Simulation summary

Within HSE06, copper germanium selenide (Cu₂GeSe₃) (Cc, no. 9) (+1% strain along [100], no Poisson relaxation) is found to have a calculated lowest direct band-gap energy E_dir of 0.390 eV. In the lab, unstrained Cu2GeSe3 (Cc) shows a band gap of 0.81 eV (300 K, optical absorption edge).
Na3TeF (Pm-3m) (at 4 GPa) was studied in WC, where its calculated lowest direct band-gap energy E_dir equals 2.901 eV.
Within HSEsol, orthorhombic lanthanum orthotantalate is found to have a calculated lowest direct band-gap energy E_dir of 5.035 eV.
Ga₆PAs₅ (Cm, no. 8) (-3% isotropic strain within the (010) plane) was studied in HSE06@PBE, where its calculated lowest direct band-gap energy E_dir equals 1.456 eV.
Rb2PdH4 (I4/mmm) was studied in HSE06, where its calculated lowest direct band-gap energy E_dir equals 3.821 eV.
Within r2SCAN, CdSiF₆ (R3̄, no. 148) is found to have a calculated lowest direct band-gap energy E_dir of 6.221 eV.
Ti₂HfSiC₄ (P3m1, no. 156) (+1.6% isotropic strain within the (0001) plane) was studied in r2SCAN+D3(BJ)-ATM, where its calculated lowest direct band-gap energy E_dir equals 1.187 eV.
rock-salt NaF (Fm-3m) (+1.5% biaxial strain in the (111) plane) was studied in HSE06, where its calculated lowest direct band-gap energy E_dir equals 8.478 eV. Experiment gives unstrained NaF (Fm-3m) a band gap of 11.5 eV.
carbon dioxide (CO₂) (R3̄m, no. 166) was studied in DD-r2SCANH, where its calculated lowest direct band-gap energy E_dir equals 12.82 eV.
BaKSeBr (P4/mmm, no. 123) (at the lattice parameters of KBaSeCl) was studied in M06-2X, where its calculated lowest direct band-gap energy E_dir equals 5.239 eV.
CdCaSrAsSb (Cmc2₁, no. 36) (+2% strain along [100], no Poisson relaxation) was studied in HSE06, where its calculated lowest direct band-gap energy E_dir equals 1.183 eV, its strain energy per atom equals 3.384 meV per atom and its axial stress under uniaxial loading (tensile positive) equals 1.793 GPa.
Cs3VO4 (I-42m) was studied in HSE06, where its calculated lowest direct band-gap energy E_dir equals 4.650 eV.
Within QSGW, Kr (Fm-3m) is found to have a calculated lowest direct band-gap energy E_dir of 12.47 eV and a median energy of optical transitions of 18.16 eV. As measured, Kr (solid, Fm-3m) has a band gap of 11.7 eV (20 K, optical absorption).
Within HSE06, SrGe₂Br₅Cl (Cm, no. 8) is found to have a calculated lowest direct band-gap energy E_dir of 3.609 eV.
Within DD-PBE0, Al₄Te₃SeAt₄ (P1, no. 1) is found to have a calculated lowest direct band-gap energy E_dir of 2.350 eV.
V₂Ag₃LiK₂O₈ (P4̄, no. 81) (+1% isotropic strain within the (001) plane) was studied in r2SCAN, where its calculated lowest direct band-gap energy E_dir equals 1.948 eV.
Within HISS, a (10-10) film of Be3N2 (about 7 Å thick) is found to have a calculated lowest direct band-gap energy E_dir of 4.443 eV.
Within DD-r2SCANH, anti-Ruddlesden–Popper Ca₄As₂O is found to have a calculated lowest direct band-gap energy E_dir of 2.481 eV.
Within LDA, Pb3CdSe2Te2 (R-3m) (-1.5% biaxial strain in the (11-20) plane) is found to have a calculated lowest direct band-gap energy E_dir of 0.732 eV.
In₂AgAsSe₂ (I4̄m2, no. 119) was studied in r2SCAN (remark: doubtful: the gap is so narrow that the bands may be crossed or inverted), where its calculated lowest direct band-gap energy E_dir equals 0.056 eV.
Within HSE06, Al₂ScYN₄ (R3m, no. 160) (-2.4% isotropic strain within the (101̄0) plane) is found to have a calculated lowest direct band-gap energy E_dir of 2.225 eV.
The (010) face of Hg₂CdS₂Se (Cmc2₁, no. 36) (7.3 Å thick) was studied in SG4, where its calculated lowest direct band-gap energy E_dir equals 1.018 eV.
Within HSE06, the (100) face of AuKTe₂ (P4/mbm, no. 127) (12.1 Å thick) is found to have a calculated lowest direct band-gap energy E_dir of 1.650 eV.
Ge₂Sn₃S₆Se₄ (P3m1, no. 156) (at the lattice parameters of Ti₂Sn₃S₆Se₄) was studied in HSE06+D3(BJ), where its calculated lowest direct band-gap energy E_dir equals 1.452 eV.